First-principles data

r2SCAN+DMFT at 600 K with a fixed double counting predicts that Ti7Mn8Ga (R3m) has a magnetic-ion contribution to the states at the poorer edge of the DMFT gap (0 if there is no gap or a wide band sets it) of 0.00 % and an electronic heat capacity coefficient by DMFT of 74 mJ/(mol K²). r²SCAN gives Ba2CuAu6Ga (R-3m) a convex hull distance ΔE_hull of 47 meV per atom, a crystal binding energy relative to isolated atoms of 3.67 eV per atom, a DOS at E_F of 0.37 per eV per atom, a bare electronic specific heat coefficient γ of 8.7 mJ/(mol K²), a density of 10.98 g cm⁻³ and a formation energy with SOC of -0.527 eV per atom. r²SCAN gives hexagonal AgSrAs (P-62m) a heat capacity C_v at 50 K of 37.5 J/(mol K), a heat capacity C_v at 100 K of 60.6 J/(mol K), a heat capacity C_v at 200 K of 70.8 J/(mol K), a heat capacity C_v at 298 K of 72.9 J/(mol K), a heat capacity C_v at 600 K of 74.4 J/(mol K) and a heat capacity C_v at 1000 K of 74.7 J/(mol K). r²SCAN gives Fe2Sc3B2N3 (I4/mmm) a convex hull distance ΔE_hull of 111 meV per atom, a crystal binding energy relative to isolated atoms of 6.13 eV per atom, a DOS at E_F of 0.25 per eV per atom, a bare electronic specific heat coefficient γ of 5.8 mJ/(mol K²) and a density of 4.95 g cm⁻³. r²SCAN gives D019 Ir3W a vibrational entropy at 50 K of 9.2 J/(mol K), a vibrational entropy at 100 K of 42.4 J/(mol K), a vibrational entropy at 200 K of 98.0 J/(mol K), a vibrational entropy at 298 K of 134.8 J/(mol K), a vibrational entropy at 600 K of 202.8 J/(mol K) and a vibrational entropy at 1000 K of 253.6 J/(mol K). r2SCAN+U gives monoclinic Ni3CrP4O16 (Pm) a convex hull distance ΔE_hull of 108 meV per atom, a DOS at E_F of 0.10 per eV per atom, a bare electronic specific heat coefficient γ of 6.0 mJ/(mol K²) and a density of 3.93 g cm⁻³. r²SCAN gives cubic AgCu4Sc (F-43m) a convex hull distance ΔE_hull of 0.0 meV per atom, a crystal binding energy relative to isolated atoms of 3.95 eV per atom, a DOS at E_F of 0.59 per eV per atom, a bare electronic specific heat coefficient γ of 8.34 mJ/(mol K²) and a density of 8.13 g cm⁻³. r²SCAN predicts that cubic Ni20Mn3P6 (Fm-3m) has a convex hull distance ΔE_hull of 0.0 meV per atom, a crystal binding energy relative to isolated atoms of 4.68 eV per atom, a DOS at E_F of 0.23 per eV per atom, a bare electronic specific heat coefficient γ of 15.7 mJ/(mol K²) and a density of 7.70 g cm⁻³. PBEsol+DMFT predicts that rhombohedral Mo2O3 (R-3c) (uniaxially strained by +0.5% along [11-20]) has an electronic specific heat coefficient C_el/T of 1.190 mJ/(mol K²). PBEsol+DMFT gives tetragonal In2Rh4HfSi (P4/mmm) an electronic specific heat coefficient C_el/T of 8.672 mJ/(mol K²). r²SCAN gives hexagonal ZrMg6Y (P-6m2) a convex hull distance ΔE_hull of 43 meV per atom, a crystal binding energy relative to isolated atoms of 2.52 eV per atom, a DOS at E_F of 0.59 per eV per atom, a bare electronic specific heat coefficient γ of 11.20 mJ/(mol K²) and a density of 2.91 g cm⁻³. r²SCAN predicts that hexagonal Ta4FeS8 (P6_3/mmc) has a convex hull distance ΔE_hull of 0.0 meV per atom, a crystal binding energy relative to isolated atoms of 5.80 eV per atom, a DOS at E_F of 0.37 per eV per atom, a bare electronic specific heat coefficient γ of 11.4 mJ/(mol K²), a density of 7.29 g cm⁻³ and a formation energy with SOC of -1.173 eV per atom. PBEsol+DMFT predicts that monoclinic Y2Co2CIn2 (C2/m) has an electronic specific heat coefficient C_el/T of 12.614 mJ/(mol K²). r2SCAN+rVV10 predicts that Tl12PoS5 (C2/m) has a convex hull distance ΔE_hull of 34 meV per atom, a crystal binding energy relative to isolated atoms of 2.92 eV per atom, a DOS at E_F of 0.04 per eV per atom, a bare electronic specific heat coefficient γ of 2.0 mJ/(mol K²), a density of 8.34 g cm⁻³ and a formation energy with SOC of -0.287 eV per atom. r²SCAN gives orthorhombic Al5CuV6 (Immm) a convex hull distance ΔE_hull of 0.0 meV per atom, a crystal binding energy relative to isolated atoms of 4.48 eV per atom, a DOS at E_F of 0.27 per eV per atom, a bare electronic specific heat coefficient γ of 7.6 mJ/(mol K²) and a density of 4.88 g cm⁻³. r²SCAN gives rhombohedral Ba7GeB6O18 (R-3) a vibrational entropy at 50 K of 77 J/(mol K), a vibrational entropy at 100 K of 221 J/(mol K), a vibrational entropy at 200 K of 480 J/(mol K), a vibrational entropy at 298 K of 678 J/(mol K), a vibrational entropy at 600 K of 1120 J/(mol K) and a vibrational entropy at 1000 K of 1491 J/(mol K). r²SCAN gives monoclinic Ga2RuTh (P2_1/m) a convex hull distance ΔE_hull of 13 meV per atom, a crystal binding energy relative to isolated atoms of 5.11 eV per atom, a DOS at E_F of 0.41 per eV per atom, a bare electronic specific heat coefficient γ of 3.84 mJ/(mol K²), a density of 10.21 g cm⁻³ and a formation energy with SOC of -0.627 eV per atom. r²SCAN predicts that monoclinic CuPd3Cr (C2/c) has a convex hull distance ΔE_hull of 23 meV per atom, a crystal binding energy relative to isolated atoms of 4.06 eV per atom, a DOS at E_F of 0.73 per eV per atom, a bare electronic specific heat coefficient γ of 8.55 mJ/(mol K²) and a density of 10.19 g cm⁻³. r²SCAN predicts that ThRhSn (P-62m) has a convex hull distance ΔE_hull of 0.0 meV per atom, a crystal binding energy relative to isolated atoms of 5.86 eV per atom, a DOS at E_F of 0.22 per eV per atom, a bare electronic specific heat coefficient γ of 1.56 mJ/(mol K²), a density of 11.13 g cm⁻³ and a formation energy with SOC of -0.986 eV per atom. r2SCAN+rVV10 gives tetragonal Al2MgTe4 (I-42m) a vibrational entropy at 50 K of 44.8 J/(mol K), a vibrational entropy at 100 K of 105.7 J/(mol K), a vibrational entropy at 200 K of 196.7 J/(mol K), a vibrational entropy at 298 K of 259.0 J/(mol K), a vibrational entropy at 600 K of 376.6 J/(mol K) and a vibrational entropy at 1000 K of 464.8 J/(mol K). r²SCAN predicts that cubic GaRh7 (Fm-3m) has a convex hull distance ΔE_hull of 2 meV per atom, a crystal binding energy relative to isolated atoms of 5.30 eV per atom, a DOS at E_F of 0.91 per eV per atom, a bare electronic specific heat coefficient γ of 17.20 mJ/(mol K²) and a density of 11.95 g cm⁻³. r2SCAN+rVV10 gives rhombohedral USr3S6 (R-3c) a vibrational entropy at 50 K of 41 J/(mol K), a vibrational entropy at 100 K of 122 J/(mol K), a vibrational entropy at 200 K of 254 J/(mol K), a vibrational entropy at 298 K of 344 J/(mol K), a vibrational entropy at 600 K of 512 J/(mol K) and a vibrational entropy at 1000 K of 638 J/(mol K). r²SCAN gives orthorhombic WNbB2 (Pmc2_1) a convex hull distance ΔE_hull of 10 meV per atom, a crystal binding energy relative to isolated atoms of 7.32 eV per atom, a DOS at E_F of 0.38 per eV per atom, a bare electronic specific heat coefficient γ of 3.56 mJ/(mol K²), a density of 11.42 g cm⁻³ and a formation energy with SOC of -0.614 eV per atom. r²SCAN gives orthorhombic NiTaTi (Fmmm) a convex hull distance ΔE_hull of 7 meV per atom, a crystal binding energy relative to isolated atoms of 6.03 eV per atom, a DOS at E_F of 1.00 per eV per atom, a bare electronic specific heat coefficient γ of 7.08 mJ/(mol K²), a density of 10.59 g cm⁻³ and a formation energy with SOC of -0.266 eV per atom. PBEsol with the coupling to phonons gives hexagonal Rh3LaB2 (P6/mmm) a Sommerfeld constant γ of 12.26 mJ/(mol K²). In experiments on it, the Sommerfeld coefficient is 11.82 mJ/(mol K²) (from the heat capacity, on a polycrystal). PBEsol+DMFT gives orthorhombic PtPdRb2O4 (Amm2) (biaxially strained by +2.4% in the (100) plane, cell otherwise fixed) an electronic specific heat coefficient C_el/T of 30.600 mJ/(mol K²). r²SCAN predicts that BaAu3Ga4 (P4/mmm) has a convex hull distance ΔE_hull of 0.0 meV per atom, a crystal binding energy relative to isolated atoms of 3.44 eV per atom, a DOS at E_F of 0.37 per eV per atom, a bare electronic specific heat coefficient γ of 6.88 mJ/(mol K²), a density of 9.70 g cm⁻³ and a formation energy with SOC of -0.507 eV per atom. r2SCAN+U, quasi-harmonic to first order, at constant pressure, with the electrons' part, if any gives orthorhombic CrCaO3 (Pnma) a constant-pressure heat capacity C_p at 300 K calculated with r2SCAN+U of 98.0 J/(mol K). PBEsol+DMFT predicts that tetragonal Rh2LaSi2N (I4/mmm) has an electronic specific heat coefficient C_el/T of 4.956 mJ/(mol K²). r²SCAN predicts that monoclinic La8C8Cl5 (P2_1/c) has a convex hull distance ΔE_hull of 2 meV per atom, a crystal binding energy relative to isolated atoms of 5.97 eV per atom, a DOS at E_F of 0.32 per eV per atom, a bare electronic specific heat coefficient γ of 15.5 mJ/(mol K²) and a density of 5.12 g cm⁻³. r²SCAN predicts that CuZrCoB glass (atomic ratio Cu:Zr:Co:B = 55:16:13:16) (remark: a learned potential made the glass) has a vibrational entropy S_vib at 300 K of 3.62 k_B per atom and an energy of zero-point motion of 41.1 meV per atom. r2SCAN+rVV10 predicts that MgH4S2I2 (Cmm2) has a vibrational entropy at 50 K of 44.1 J/(mol K), a vibrational entropy at 100 K of 105.3 J/(mol K), a vibrational entropy at 200 K of 192.6 J/(mol K), a vibrational entropy at 298 K of 253.8 J/(mol K), a vibrational entropy at 600 K of 373.5 J/(mol K) and a vibrational entropy at 1000 K of 470.7 J/(mol K).